Within r²SCAN, InAl2 (space group C2/m) (remark: without LO-TO splitting) is found to have a maximum zone-center phonon frequency (no LO-TO splitting) of 285 cm⁻¹.
Within r²SCAN, Cs2UO2Cl4 (space group C2/m) (remark: without LO-TO splitting) is found to have a maximum zone-center phonon frequency (no LO-TO splitting) of 910 cm⁻¹. As measured, it has a highest zone-centre phonon of 922 cm⁻¹ (infrared spectroscopy).
Within r²SCAN, BaPd (space group Cmcm, #63) (remark: without LO-TO splitting) is found to have a maximum zone-center phonon frequency (no LO-TO splitting) of 112 cm⁻¹.
Within HSE, MnCo5 (space group P-62m) (remark: doubtful: it relaxed to a cell whose proportions differ from the given one's by over 8%; without LO-TO splitting) is found to have a maximum zone-center phonon frequency (no LO-TO splitting) of 307 cm⁻¹.
Within r²SCAN, Sc$_3$GeN (space group P4/mbm, #127) (remark: without LO-TO splitting) is found to have a maximum zone-center phonon frequency (no LO-TO splitting) of 504 cm⁻¹.
Within r²SCAN, Mo$_2$O$_4$(P$_2$O$_7$) (space group Pnma, #62) (remark: without LO-TO splitting) is found to have a maximum zone-center phonon frequency (no LO-TO splitting) of 1276 cm⁻¹.
Within SevenNet-l3i5 (machine-learned potential), Co$_4$Mn$_3$Fe (space group Im$\bar{3}$m, #229) (remark: without LO-TO splitting) is found to have a maximum zone-center phonon frequency (no LO-TO splitting) of 337 cm⁻¹.
CaAgSCl (space group R$\bar{3}$m, #166) was studied in rVV10 (remark: without LO-TO splitting), where its maximum zone-center phonon frequency (no LO-TO splitting) equals 284 cm⁻¹.